- CuScO2 [P-421m]: DFT-r2SCAN (remark: doubtful) static relative permittivity 30.8
- CaMn2As2 [P-3m1]: r2SCAN and HSE06 static relative permittivity 13.5
- Sr2YAgSe4 [P2/m], at 8 GPa: DFT-r2SCAN static relative permittivity 12.7
- Ag2SiS3 [Cc], -3% uniaxial strain along [010]: DFT-PBEsol (remark: doubtful) static relative permittivity 10.2
- YScO2Te [P21/m]: DFT-r2SCAN static relative permittivity 17.3
- ordered Cs0.5K0.5H [R3m]: DFT-PBEsol static relative permittivity 8.1
- hexagonal perovskite NiRbCl3: r2SCAN+U and HSE06 static relative permittivity 8.1
- CaSr3Sb2S [Immm]: r2SCAN and r2SCAN+rVV10 static relative permittivity 50.8
- AuCsCl4 [C2/c]: r2SCAN and r2SCAN+rVV10 static relative permittivity 5.1
- pyrochlore V2Lu2O7 [Fd-3m]: PBEsol+U static relative permittivity 96.9
- SrGeOS [Pbcm]: DFT-r2SCAN static relative permittivity 9.8
- NaKC2N2 [C2/c]: DFT-r2SCAN static relative permittivity 5.5
- GaAl2Ag3O6 [C2/m]: r2SCAN+D3(BJ) static relative permittivity 10.2
- GeSiO4 [Cmmm], on the lattice of SnSiO4: DFT-PBEsol (remark: doubtful) static relative permittivity 24.9
- CaZn2Ti2Nb2O12 [R-3]: DFT-HSE06 static relative permittivity 26.2
- TaLaO4 [P2/c]: DFT-r2SCAN static relative permittivity 16.7; vs observed: TaLaO4 (monoclinic P21/c): static permittivity = 21.2 (ceramic, 300 K, infrared reflectivity fit)
- cubic BaF2 [Fm-3m]: DFT-r2SCAN static relative permittivity 7.7; vs observed: static permittivity = 7.01 (fluorite, 80 K)
- Nb2BaO6 [Pbam]: DFT-r2SCAN static relative permittivity 95.5; vs observed: Nb2BaO6 (orthorhombic): static permittivity = 30 (ceramic, at microwave frequencies)
- MnSn2B2O6 [C2/m]: r2SCAN+U+rVV10 and HSE06 static relative permittivity 10.8
- Ag2SiTe3 [Cmc21]: r2SCAN and r2SCAN+rVV10 static relative permittivity 11.9
- SnLi2Na2O4 [C2/m], +3% [100] uniaxial strain, lateral dimensions fixed: DFT-r2SCAN static relative permittivity 7.4